DFT results

| crystal | symmetry | case | theory | remark | result | expt. |
|---|---|---|---|---|---|---|
| IrGe | Pnma | - | BLYP | - | atomic volume 17.2 Å3/atom | volume = 15.37 Å³/atom (diffraction) |
| AgAlGa | F-43m, No. 216 | spin-orbit: if heavy | isotropic Eliashberg theory in r2SCAN | - | isotropic Migdal–Eliashberg critical temperature 2.3 K | - |
| Os(0001)/polar orthorhombic hafnia-structured HfO2(210) stack | - | - | r2SCAN+rVV10 | - | vertical distance across the interface 1.98 angstrom | - |
| HfIrNiSc | F-43m, No. 216 | - | DFT-r2SCAN | - | unscreened Drude plasma energy 3.73 eV; energy of the lowest plasmon mode 13.36 eV; plasmonic figure of merit −ε′/ε″ at 633 nm 0.06; solar absorptivity of the opaque material 45 %; VLT (10 nm film) 43 %; average interband dielectric loss factor ε″ over the 800–2500 nm band 39 | - |
| Ba3La4O9 | R3, No. 146 | - | MACE-MPA-0 (machine-learned potential) | - | atomic volume 20.1 Å3/atom | - |
| Cmcm ScGe2(010) on Pna21 MgGeN2(010) | - | - | r2SCAN+rVV10 | - | shortest interfacial contact distance 2.04 angstrom; interface dipole barrier -0.59 eV | - |
| 1L-MoTe2/1L-GaTe | - | - | r2SCAN+rVV10 with HSE06 band edges | this method failed a lab check: barrier for holes | valence band offset of GaTe with respect to MoTe2 -0.553 eV | - |
| B4BaF2O6 | P2_1/c, No. 14 | - | DFT-r2SCAN | - | bulk modulus B 50 GPa | - |
| CuC10N3H9Cl2 | C2 | - | r2SCAN+rVV10 | - | minimum nitrogen–hydrogen bond distance d_min 1.02 angstrom; minimum carbon–hydrogen bond distance d_min 1.08 angstrom; minimum carbon–nitrogen bond distance d_min 1.34 angstrom; minimum copper–nitrogen bond distance d_min 1.95 angstrom; minimum copper–chlorine bond distance d_min 2.24 angstrom | - |
| Cu2HfP2SiSnZr | P-4m2, No. 115 | 2 + 2 superlattice | DFT-r2SCAN | - | computed VBM–CBM gap 0.00 eV | - |
| ErPO4 | I41/amd | F on O's site | DFT-HSE06 | 4f levels left out | transition level (-1/+1) above Ev 4.78 eV; transition level (-1/+1) below Ec 3.31 eV | - |
| BaZn3Al4 | P4/mmm | Ga substituting for Al, 1 in 16 | DFT-HSE06 | - | DOS within ~0.4 eV of EF 0.287 states/eV per atom | - |